- AgCuBr2 (P4/mmm): GFN1-xTB (tight binding) calculated band gap E_g 1.34 eV
- double perovskite InAgCs2F6: HSE06 calculated band gap E_g 4.09 eV
- ordered Cs0.4K0.6CdP (Amm2): HSE06 calculated band gap E_g 0.86 eV
- OsCsF6 (F-43m): r²SCAN calculated band gap E_g 2.23 eV
- Cu6I5Cl (P3m1): HSE06 calculated band gap E_g 2.41 eV
- P2O3S2 (C2): HSE06 calculated band gap E_g 5.59 eV
- cubic Rb2Te: HSE06 calculated band gap E_g 2.71 eV [expt.: Rb2Te (phase not stated): band gap = 3.3 eV]
- ordered Hf0.75Zr0.25O2 (P-42m), under uniaxial strain of +2% in the [001] direction, other dimensions fixed: PBE calculated band gap E_g 4.51 eV
- VHfO4 (P-4m2): HSE06 calculated band gap E_g 1.26 eV
- BaTaNbO6 (P4mm): r²SCAN calculated band gap E_g 1.98 eV
- SnRhS (P21/c): HSE06 calculated band gap E_g 0.55 eV
- MgBr2 (R-3m), at the lattice parameters of MgCl2: HSE06@PBE calculated band gap E_g 5.95 eV [expt.: unstrained MgBr2 (P-3m1): band gap = 8.2 eV]
- NaBO2 (I-42d): HSE06 calculated band gap E_g 8.18 eV
- PtBa (Fm-3m), spin-paired calculation: r2SCAN+rVV10 calculated band gap E_g 0.39 eV
- TlNaO2 (R-3m): HSE06 calculated band gap E_g 1.84 eV
- Ca2BaF6 (10-10) surface (P-3m1), 14.0 Å thick film: HSE06@PBE calculated band gap E_g 7.55 eV
- BeYNaS3 (Cmcm): HSE06 calculated band gap E_g 3.47 eV
- CuLu2PS2 (C2): HSE06 calculated band gap E_g 0.81 eV
- BaWO4 (I41/a), on the lattice of PbWO4: HSE06@PBE calculated band gap E_g 6.38 eV
- CsBrF6 (R-3): PBE0@PBE calculated band gap E_g 6.09 eV
- half-Heusler BiPdY: r²SCAN calculated band gap E_g 0.18 eV [expt.: band gap = 0.1 eV (4.6 K, scanning tunnelling spectroscopy)]
- Cd2HgZnS4 (P3m1), P3m1 order with 40% unlike pairs: HSE06@PBE calculated band gap E_g 1.54 eV
- AlSbTe (P31m): r2SCANh calculated band gap E_g 2.33 eV
- 2H-SnS2: HSE06 calculated band gap E_g 1.88 eV [expt.: band gap = 2.3 eV (hexagonal)]